formula, symmetry, case, experimental value, functional, remark, result
Hf3ZrZn4, "P4/mmm, tetragonal", -, -, r²SCAN, -, C11 161 GPa; C12 104 GPa; C13 105 GPa; C33 161 GPa; C44 86.5 GPa; C66 86.6 GPa
YbMn4Cm3O12, "Pm, monoclinic", -, -, r2SCAN+U, -, electron occupation of the 5d subshell per ytterbium atom 1.1; normalized first moment of the occupied Yb 5d projected density of states about EF -4.35 eV; electron occupation of the 4f subshell per ytterbium atom 13.1; normalized first moment of the occupied Yb 4f projected density of states about EF -1.74 eV; electron occupation of the 3d subshell per manganese atom 4.9; normalized first moment of the occupied Mn 3d projected density of states about EF -4.22 eV
Pb2Sc9N6S2, "P-3m1, trigonal", -, -, r²SCAN, -, Wulff-shape surface energy Σγ_hkl A_hkl/ΣA_hkl 0.65 J m-2; fraction of the Wulff shape covered by the predominant {hkl} family 66 %; flatness of the equilibrium crystal shape 3.68; elongation of the Wulff shape 1; sphericity Ψ of the equilibrium particle shape 0.68; ΔEf (5 nm particle) -1.727 eV atom⁻¹
CaTcO4Br, "C2/m, monoclinic", -, -, r2SCAN shifted to the HSE06 gap, -, refractive index in the long-wavelength limit 1.85; electronic part of the relative permittivity (εel) 3.43; n at 589 nm 1.94; birefringence Δn at long wavelengths 0.006; birefringence at a wavelength of 589 nm 0.033; constringence 8.9
Zn2In2S5, "R3m, rhombohedral", -, -, HSE06+SOC, -, thermopower of the undoped material at 600 K assuming DOS-proportional scattering -705 uV/K; thermopower of the undoped material at 900 K assuming DOS-proportional scattering -469 uV/K
La3ScMg2, "Cmmm, orthorhombic", -, -, r²SCAN, -, minimum lanthanum–scandium bond distance d_min 3.33 Å; minimum lanthanum–magnesium bond distance d_min 3.40 Å
Be5Al6Ge5As16, "P-4, tetragonal", -, -, HSE06, -, mean atomic volume 21.0 Å^3/atom
Sc2TeSe, P-6m2, -, -, r²SCAN, -, real part of the dielectric function at 633 nm -0.63; imaginary part of the dielectric function at 633 nm 5.1
hexagonal antiperovskite Ba3SbN, P63/mmc, "(11-20) surface, ending in Ba over BaSbN", -, r2SCAN+rVV10, -, Δz of surface Ba (positive away from the slab center) -0.23 Å
Sr3Zn8, "Immm, orthorhombic", -, -, r²SCAN, -, electron occupation of the 3d subshell per zinc atom 10; normalized first moment of the occupied Zn 3d projected density of states about EF -7.38 eV
GdCoC2, "Amm2, orthorhombic", -, -, r²SCAN, -, "Drude plasma frequency 1.97 eV; vF,rms 2.39 ×10⁵ m/s; figure of merit ρ0λ 32.9 ×10⁻¹⁶ Ω m²; smallest principal plasma frequency 1.84 eV; Drude plasma energy (maximum over directions) 2.14 eV; best-axis ρλ 26.5 ×10⁻¹⁶ Ω m²"
NaTlNpS3, "P2_1/m, monoclinic", -, -, r2SCAN+rVV10, -, enthalpy of formation -1.41 eV atom⁻¹
AgCd2AlO4, I-42m, interstitial H, -, r2SCAN with HSE06 band edges, -, (+/0) defect level above the top of the valence band 1.34 eV; (+/0) defect level below the bottom of the conduction band 0.02 eV
W3TcAs8, C2/m, -, -, r²SCAN, -, shear modulus of elasticity 88 GPa; modulus of elasticity in tension 222 GPa
Fe2(PO4)Cl, "C2/c, monoclinic", -, -, r2SCAN+U, -, spin splitting between the valence band edges 0.08 eV; absolute difference between majority- and minority-spin CBM energies 0.08 eV
HfSSe, "P3m1, trigonal", "biaxially strained by -2.4% in the (0001) plane, cell otherwise fixed", -, r²SCAN, -, calculated bandgap 0.27 eV
CsLuFeO3, "Cmcm, orthorhombic", -, -, r2SCAN+U, -, magnetization M 0.00 μB/atom
La6As3SeS2, "C2/m, monoclinic", -, -, r2SCAN+rVV10, -, width of the hyperbolic region 0.00 eV; avg. Im ε_inter for λ from 800 to 2500 nm 0.70
SnO2, "P3_221, trigonal", -, SnO2 (P42/mnm): volume = 11.91 Å³/atom (diffraction), PBEsol, -, mean atomic volume 16.5 Å^3/atom
Cs2YbBr4, "I4/mmm, tetragonal", -, -, r2SCAN+rVV10, -, ΔE_hull 8 meV per atom; cohesive energy 3.53 eV atom⁻¹; density 4.48 g/cm³; formation energy per atom including spin-orbit coupling -2.118 eV atom⁻¹
amorphous AlTiOx (Al:Ti = 77:23), -, -, -, r2SCAN+rVV10, a learned potential made the glass, harmonic vibrational heat capacity per unit mass at 100 K 0.222 J g⁻¹ K⁻¹; harmonic vibrational heat capacity per unit mass at 150 K 0.391 J g⁻¹ K⁻¹; harmonic vibrational heat capacity per unit mass at 200 K 0.538 J g⁻¹ K⁻¹; harmonic vibrational heat capacity per unit mass at 250 K 0.657 J g⁻¹ K⁻¹; harmonic vibrational heat capacity per unit mass at 300 K 0.750 J g⁻¹ K⁻¹; harmonic vibrational heat capacity per unit mass at 400 K 0.877 J g⁻¹ K⁻¹
Be2H3BO5, "P1, triclinic", "ultrathin sheet, 2 layers thick", -, rVV10, -, cleavage energy 2.78 J m-2
AlSbO4, "Cmcm, orthorhombic", -, -, r²SCAN, -, lowest ω_opt(Γ) (< 0 if imaginary) 97.54 cm⁻¹; direction-averaged lattice contribution to the thermal conductivity at 300 K 9.196 W/m·K; mean κ_lat of the monoisotopic crystal at T = 300 K 9.221 W/m·K
"Fe–Co–Zr glass (60 at.% Fe, 28 at.% Co and 12 at.% Zr)", -, -, -, r²SCAN, a learned potential made the glass, harmonic vibrational heat capacity per unit mass at 100 K 0.232 J g⁻¹ K⁻¹; harmonic vibrational heat capacity per unit mass at 150 K 0.309 J g⁻¹ K⁻¹; harmonic vibrational heat capacity per unit mass at 200 K 0.347 J g⁻¹ K⁻¹; harmonic vibrational heat capacity per unit mass at 250 K 0.367 J g⁻¹ K⁻¹; harmonic vibrational heat capacity per unit mass at 300 K 0.379 J g⁻¹ K⁻¹; harmonic vibrational heat capacity per unit mass at 400 K 0.392 J g⁻¹ K⁻¹
WS2, "R-3m, rhombohedral", -, -, r2SCAN+D3(BJ), -, stiffness matrix element C13 15.64 GPa; stiffness matrix element C33 64.36 GPa; stiffness matrix element C44 17.63 GPa; Poisson's ratio (Voigt–Reuss–Hill average) 0.177
Cu2Ge(PO4)2(OH)2·4H2O, "P2_1/c, monoclinic", -, -, r2SCAN+U, -, ΔE_hull 0.0 meV per atom; density 3.09 g/cm³
LaZrRh2, "P4/mmm, tetragonal", -, -, r²SCAN, -, width of the hyperbolic region 0.00 eV; avg. Im ε_inter for λ from 800 to 2500 nm 36
Cu3Sn, I4/mmm, -, "Cu3Sn (Cmcm): Young's modulus = 108.3 GPa (polycrystal, static compression test); Cu3Sn (Pmmn): shear modulus = 41.69 GPa (293 K, from Young's modulus and Poisson's ratio measured in compression), Poisson's ratio = 0.32 (ultrasonic pulse-echo), bulk modulus = 113.8 GPa (ultrasonic pulse-echo); Cu3Sn (phase not stated): density = 8.9 g/cm³ (298 K)", r²SCAN, -, shear modulus of elasticity 42.3 GPa; modulus of elasticity in tension 114 GPa; ν 0.35; density 9.17 g/cm³; bulk modulus −V(∂P/∂V) 127 GPa; universal elastic anisotropy (AU) 0.81
PtCr2O8, "P-3, trigonal", -, -, r2SCAN+rVV10, -, interlayer sliding barrier 7.75 meV/Å^2
Zr3In, Pm-3m, -, -, "phonons alone in r2SCAN, at 300 K", -, "electron λ_mfp (300 K, r2SCAN) 4.6 nm"
zinc-blende CdTe, -, -, -, r2SCAN+SOC, "The undoped crystal's own electrons and holes change the coefficient by 10 μV/K or more up to 10¹⁸ per cm³ at 900 K, and the second set's often at heavier doping and lower temperature too. Those values hang on the gap, and on giving electrons and holes the same relaxation time. r2SCAN usually makes a gap too narrow. HSE06 gives these bands a gap of 1.28 eV", thermopower of the undoped material at 600 K assuming DOS-proportional scattering -792 uV/K; thermopower of the undoped material at 900 K assuming DOS-proportional scattering -525 uV/K
Cs3Rb3Zn2O5, "Cm, monoclinic", -, -, r²SCAN, -, enthalpy of formation -1.36 eV atom⁻¹